According to r2SCAN+rVV10, ZrP₂Se₇ (Fddd) has an E_f of -0.53 eV per atom.
According to PBEsol, MgSc₂HfO₆ (R3̄) (remark: doubtful) has a hole effective mass (harmonic mean over directions) of 2.813 m0.
At the r²SCAN level, sodium hexathiohypodiphosphate (Na₄P₂S₆) (C2/m) (calculated at 300 K) shows a lattice thermal conductivity (kL) of 1.3 W m⁻¹ K⁻¹, a lattice thermal conductivity without isotope scattering of 1.3 W m⁻¹ K⁻¹, a κ_lat (grain size 100 nm) of 1.1 W m⁻¹ K⁻¹, a lattice thermal diffusivity of 0.83 mm²/s, a CV per unit volume of 1.60 MJ/(m³ K) and a heat-capacity-weighted phonon–phonon linewidth in per cent of frequency of 3.8.
At the r2SCAN+U level, MgNi4O8 (R-3m) shows an average QTAIM atomic volume of Mg of 4.4 Å3, an average QTAIM atomic volume of Ni of 7.3 Å3 and an average QTAIM atomic volume of O of 12.5 Å3.
According to HSE06, a randomly substituted solid solution of Sn₀.₆₂₅Ge₀.₃₇₅Se (Pnma) has a calculated VBM–CBM gap of 1.19 eV.
At the r²SCAN level, Fe₆CoRh₄Ga (P2/m) shows a net magnetic moment μ of 1.96 μB per atom.
According to r²SCAN, Li₂Mn₃PuS₆ (C2/m) has a S 3p-band center vs. VBM (occupied states) of -3.07 eV.
At the r2SCAN+rVV10 shifted to the HSE06 gap level, CsLi₂BrCl₂ (Cmcm) shows a refractive index in the long-wavelength limit of 1.64, an optical permittivity ε_opt of 2.68, a real part of the complex refractive index at 589 nm of 1.66, a long-wavelength Δn of 0.013, a birefringence at a wavelength of 589 nm of 0.014 and an Abbe number of 47.
At the HSE06+BSE level, SrPtTeO₆ (P312) (-1.5% equibiaxial strain in (0001)) shows an E_opt (first bright exciton) of 3.790 eV.
At the r²SCAN level, Ni₃Rh₄Si (I4/mmm) shows a perceptual lightness L* of 83, an a* value of 2, a b* (CIELAB color) of 0.00 and a C* (CIELAB color) of 2.
At the r2SCAN+rVV10 level, ZrTeS₄ (C2/m) shows an electron effective mass along the b axis of 0.21 m0, an electron effective mass at 9° from c* of 0.81 m0 and an electron effective mass in a direction tilted 9 degrees from the a axis of 2.2 m0.
According to r²SCAN, the (10-11) surface of MgIr3Si7 (R-3c) (ending in half a plane of IrSi over Si, Si, IrSi and Mg) has an E_surf of 1.78 J/m2.
At the r²SCAN level, Ca₂Cu₃AgAl₄ (P4̄m2) shows a G of 29.1 GPa, a Young's modulus of 77.5 GPa, a ν of 0.33, a density of 4.39 g cm⁻³, an inverse volume compressibility of 75.8 GPa and an A^U of 0.33.
At the HSE06 level, BaHf₄S₈ (R3̄m) shows a calculated VBM–CBM gap of 0.00 eV.
At the r2SCAN+rVV10 level, K₄Pu₃HfS₈ (R3̄m) shows a saturation magnetic polarisation Js of 0.45 T and a spin polarization at the Fermi level of 100 %.
At the AFQMC level, Rb₂MgH₄ (I4/mmm) shows a cohesive energy per atom of 2.129 eV per atom.
At the HSE06 level, a neutral Ba vacancy in NaBaAgSnS4 (I-4) (32-atom cell) shows a calculated width of the largest electronic gap close to EF of 2.230 eV and a calculated highest occupied to lowest unoccupied eigenvalue gap of 0.000 eV.
According to PBEsol, ZrTi₂TaGe₂ (P4mm) has an electronic density of states near the Fermi level (within about 0.2 eV) of 0.708 states/eV per atom, an isotropic shear modulus μ (Hill approximation) of 73.58 GPa, an E_VRH of 191.1 GPa, an elastic stiffness constant C11 of 210.7 GPa, an elastic stiffness constant C12 of 153.5 GPa and an elastic stiffness constant C13 of 96.04 GPa.
According to r2SCAN0, 2-manganese tetraphosphide (P1̄) has a cell length a of 5.068 angstrom, a b lattice parameter of 5.777 angstrom, a lattice parameter c of 5.824 angstrom, a unit cell angle ∠(b, c) of 107.40 °, a β of 116.02 ° and an angle between the a and b axes of 93.74 °. In experiments on MnP4 (P-1), a = 5.861, b = 5.104, c = 5.836 Å (diffraction, on the paper's own axes).
At the r²SCAN level, Ag₅Zn₄Sn (P4/mmm) shows an unscreened intraband plasma energy of 7.69 eV, a smallest eigenvalue of the unscreened plasma frequency tensor of 6.82 eV, a lowest plasmon energy ħω_pl of 10.87 eV, a −ε1/ε2 at 633 nm of 1.7, an αs (opaque sample) of 17 % and a T_vis of a 10 nm film of 26 %.
According to r²SCAN, MgPd4Cu (C2/m) has a G of 45.2 GPa, a Young's modulus of 123 GPa, a ν of 0.36, a density of 9.82 g cm⁻³, an inverse volume compressibility of 150 GPa and an A^U of 4.9.
According to r²SCAN, Sr₃P₆O₆N₈ (P3̄) has a Sr phonon band center of 111 1/cm, a P phonon band center of 602 1/cm, an O phonon band center of 493 1/cm and a N phonon band center of 673 1/cm.
At the r2SCAN+rVV10 level, Cs₄CeAc₃S₈ (R3̄m) shows a net magnetic moment μ of 0.06 μB per atom.
According to r²SCAN, LuMnGe2 (Cmmm) has a germanium 4s occupation number per atom of 1.4, a germanium 4s band centre (filled states only, Fermi level at zero) of -8.78 eV, a germanium 4p occupation number per atom of 3.0 and a germanium 4p band centre (filled states only, Fermi level at zero) of -3.08 eV.